First-principles data

luzonite Ga₃AlAs₄ in P4̄3m, No. 215, (100) facet, terminated by half a plane of Ga over 2 As, from the bulk band edges
functional: HSE06
surface electron affinity (EA): 3.45 eV

BaSrMnSe3 in Pnma, (001) surface, ending in Sr over Se, from the bulk band edges
functional: r²SCAN+rVV10
surface electron affinity (EA): 2.61 eV

BaNdInO4 in P21/c, (100) surface, ending in O over Ba, from the bulk band edges
functional: HSE06
remark: 4f levels left out
surface electron affinity (EA): 2.66 eV

Cd₄TeSe₃ in R3m, No. 160, (101̄16) facet, terminated by Cd₄TeSe₃ over Cd₄TeSe₃, from the bulk band edges
functional: r²SCAN+rVV10
surface electron affinity (EA): 4.91 eV

TiSn₄O₁₀ in P1̄, No. 2, (112) facet, terminated by 5 O over Ti₂Sn₈O₁₀, from the bulk band edges
functional: r²SCAN
surface electron affinity (EA): 5.19 eV

strontium fluorapatite (Sr₅(PO₄)₃F), (0001) facet, terminated by half a plane of Sr over 3 O, from the bulk band edges
functional: HSE06
surface electron affinity (EA): -0.61 eV

anorpiment (As₂S₃) in P1̄, No. 2, (010) facet, terminated by S over S and As, from the bulk band edges
functional: HSE06
surface electron affinity (EA): 3.79 eV

AgInSeS in Cc, No. 9, (010) facet, terminated by Ag over InSeS, from the bulk band edges
functional: HSE06
surface electron affinity (EA): 4.93 eV

Sr₂InTaO₆ in C2/m, No. 12, (111̄) facet, terminated by Sr₂O₂ over O, from the bulk band edges
functional: r²SCAN
surface electron affinity (EA): -0.11 eV

MnSiF6 in R-3, (0001) surface, ending in half a plane of Mn over 3 F, from the bulk band edges
functional: HSE06
surface electron affinity (EA): 2.52 eV

GaAlPSb in Cm, No. 8, (010) facet, d_slab = 8.2 Å
functional: PBEsol
surface electron affinity (EA): 3.90 eV

MgCdZn2O4 in I-4m2, (100) surface, 11.1 Å film
functional: r²SCAN
surface electron affinity (EA): 3.50 eV

LuOBr, isolated sheet
functional: r²SCAN+D4
electron affinity (EA): 3.20 eV

Ag₂HgGeSSe₃ in Cm, No. 8, (010) facet, d_slab = 12.4 Å
functional: HSE06
surface electron affinity (EA): 4.85 eV

La(SO₄)Cl in P2₁/c, No. 14, (100) facet, terminated by O over SO, from the bulk band edges
functional: r²SCAN
surface electron affinity (EA): 3.91 eV

K₃Ta₂S₁₁ in C2/c, No. 15, (100) facet, terminated by K over S and S, from the bulk band edges
functional: HSE06
surface electron affinity (EA): 2.48 eV

rorisite (CaClF), (113) facet, terminated by Cl over Ca, from the bulk band edges
functional: HSE06
surface electron affinity (EA): 0.70 eV

Li₅NbO₅ in C2/m, No. 12, (010) facet, terminated by Li₅NbO₅ over Li₅NbO₅, from the bulk band edges
functional: r²SCAN
surface electron affinity (EA): 2.17 eV

BSe in R3m, sheet, 4 layers
functional: HSE06+D3
surface electron affinity (EA): 2.80 eV

Ag₂HgSnSe₂S₂ in C2, No. 5, (100) facet, terminated by Ag over Se, from the bulk band edges
functional: r²SCAN+rVV10
surface electron affinity (EA): 5.07 eV

clathrate-I Si, (100) facet, terminated by 2 Si over 4 Si, from the bulk band edges
functional: r²SCAN
surface electron affinity (EA): 4.07 eV
experimental value: Si (Fd-3m): surface electron affinity = 3.83 eV ((100) face, angle-resolved UPS)

Cu₂TeBr₆ in R3̄, No. 148, isolated sheet, thickness 1 layer
functional: TM
surface electron affinity (EA): 4.28 eV

Ag₃AuS₂ in Ibam, No. 72, (010) facet, d_slab = 12.7 Å
functional: PBEsol
surface electron affinity (EA): 3.96 eV

BaGe₇P₁₂ in R3̄, No. 148, (101̄1) facet, terminated by Ge over P, from the bulk band edges
functional: r²SCAN
surface electron affinity (EA): 4.01 eV